Simulation summary

* Hf8Ru3Au (space group P4/mmm, tetragonal): HSE06 (remark: without LO-TO splitting) top zone-centre optical mode 190 cm⁻¹
* MgSnSe2 (space group R-3m, rhombohedral): r2SCAN (remark: without LO-TO splitting) top zone-centre optical mode 229 cm⁻¹
* Ca2CdSeO6 (space group R3), on the lattice of Ca2CdTeO6: PBEsol (remark: without LO-TO splitting) top zone-centre optical mode 612 cm⁻¹
* YTiCu6 (space group Pmm2, orthorhombic): PBEsol (remark: without LO-TO splitting) top zone-centre optical mode 276 cm⁻¹
* MgAg2GeO4 (space group I-4): r2SCAN (remark: without LO-TO splitting) top zone-centre optical mode 770 cm⁻¹
* Ag2CdSe4 (space group I41/a, tetragonal), at a pressure of 6 GPa: MACE-MPA-0 (machine-learned potential) (remark: without LO-TO splitting) top zone-centre optical mode 201 cm⁻¹
* scheelite CaWO4, [001] axis strained uniaxially by +1%: PBEsol (remark: without LO-TO splitting) top zone-centre optical mode 906 cm⁻¹ [measured: unstrained CaWO4 (I41/a): highest zone-centre phonon = 911 cm⁻¹ (room-temperature Raman scattering)]
* RuPd4NiSi3 (space group Amm2, orthorhombic): r2SCAN (remark: without LO-TO splitting) top zone-centre optical mode 385 cm⁻¹
* MgZr2Ir3 (space group P4/mmm): PBEsol (remark: without LO-TO splitting) top zone-centre optical mode 348 cm⁻¹
* V3CoNi2Si3 (space group P3m1): MACE-MPA-0 (machine-learned potential) (remark: without LO-TO splitting) top zone-centre optical mode 336 cm⁻¹
* post-perovskite CaRhO3: r2SCAN (remark: without LO-TO splitting) top zone-centre optical mode 606 cm⁻¹
* CaBi2O6 (space group P-31m, trigonal): r2SCAN (remark: without LO-TO splitting) top zone-centre optical mode 578 cm⁻¹
* ScGaAl2N4 (space group Pmm2, orthorhombic), biaxially strained by -1% in the (001) plane: PBEsol (remark: without LO-TO splitting) top zone-centre optical mode 698 cm⁻¹
* SrBiBS4 (space group C2/m, monoclinic): MACE-MPA-0 (machine-learned potential) (remark: without LO-TO splitting) top zone-centre optical mode 822 cm⁻¹
* Sr2RuSe4 (space group I4/mmm, tetragonal): MACE-MPA-0 (machine-learned potential) (remark: without LO-TO splitting) top zone-centre optical mode 227 cm⁻¹
* 2H-ScCuO2: r2SCAN (remark: without LO-TO splitting) top zone-centre optical mode 749 cm⁻¹
* SrIrNi (space group Imma, orthorhombic): PBEsol (remark: without LO-TO splitting) top zone-centre optical mode 204 cm⁻¹
* ScFe4P2 (space group P42/mnm, tetragonal): r2SCAN (remark: without LO-TO splitting) top zone-centre optical mode 423 cm⁻¹
* TiNiCoAl (space group F-43m, cubic): PET-OMat-S (machine-learned potential) (remark: without LO-TO splitting) top zone-centre optical mode 324 cm⁻¹
* AgGaS2 (space group Cc, monoclinic): r2SCAN (remark: without LO-TO splitting) top zone-centre optical mode 359 cm⁻¹ [measured: AgGaS2 (I-42d): highest zone-centre phonon = 368 cm⁻¹ (a transverse E mode)]
* Y2Pd2In (space group P4/mbm, tetragonal): r2SCAN (remark: without LO-TO splitting) top zone-centre optical mode 179 cm⁻¹
* CaPtSn2Si (space group I4mm, tetragonal): HISS (remark: without LO-TO splitting) top zone-centre optical mode 396 cm⁻¹
* La6AlTe2 (space group P-62m): PBEsol (remark: without LO-TO splitting) top zone-centre optical mode 296 cm⁻¹
* U2CoC2 (space group I4/mmm, tetragonal): r2SCAN (remark: without LO-TO splitting) top zone-centre optical mode 680 cm⁻¹
* BaIr2O6 (space group R3, rhombohedral): r2SCAN (remark: without LO-TO splitting) top zone-centre optical mode 702 cm⁻¹
* Cd4OF6 (space group P42/nmc, tetragonal): r2SCAN (remark: without LO-TO splitting) top zone-centre optical mode 490 cm⁻¹
* Tl3AsO4 (space group P63, hexagonal): PBEsol (remark: without LO-TO splitting) top zone-centre optical mode 772 cm⁻¹
* Zn2NF (space group Pna21, orthorhombic): r2SCAN (remark: without LO-TO splitting) top zone-centre optical mode 772 cm⁻¹
* Ru5Ni2Si4 (space group P3m1, trigonal): PET-OMat-S (machine-learned potential) (remark: without LO-TO splitting) top zone-centre optical mode 366 cm⁻¹
* Sr3Mg2Au3Sn (space group Amm2, orthorhombic): PBEsol (remark: without LO-TO splitting) top zone-centre optical mode 225 cm⁻¹
* 1T-PdSe2 (space group P-3m1), -2% uniaxial strain along [0001]: rev-vdW-DF2 (remark: without LO-TO splitting) top zone-centre optical mode 219 cm⁻¹ [measured: unstrained PdSe2 (orthorhombic puckered pentagonal layered, Pbca): highest zone-centre phonon = 271.5 cm⁻¹ (300 K, Raman)]
* WO2Cl2 (space group Pmc21, orthorhombic), biaxially strained by -3% in the (100) plane: rVV10 (remark: without LO-TO splitting) top zone-centre optical mode 1011 cm⁻¹